How well do first-principles methods describe 2H-NbSe2?

Density
- calculated, optB88-vdW: 6.26 g/cm³
- calculated, vdW-DF-cx: 6.41 g/cm³
- calculated, rev-vdW-DF2: 6.28 g/cm³
- calculated, optB86b-vdW: 6.45 g/cm³
- calculated, r2SCAN+rVV10: 6.21 g/cm³
- calculated, r2SCAN+D3(BJ): 6.229 g/cm³
- calculated, r²SCAN: 5.91 g/cm³
- calculated, r2SCAN+D4: 6.13 g/cm³
- lab: 6480 kg/m³, or 6.48 g/cm³

Heat capacity at 300 K
- calculated, r2SCAN+rVV10: 71.1 J/(K mol NbSe2)
- lab: 73.52 J/(mol K) (heat capacity, 298.15 K)

C33
- calculated, r2SCAN+rVV10: 42.2 GPa
- calculated, vdW-DF-C09: 57.04 GPa
- calculated, r2SCAN+D3(BJ): 48.75 GPa
- calculated, rVV10: 53.17 GPa
- lab: 54 GPa
- lab: 67 GPa
- lab: 52 GPa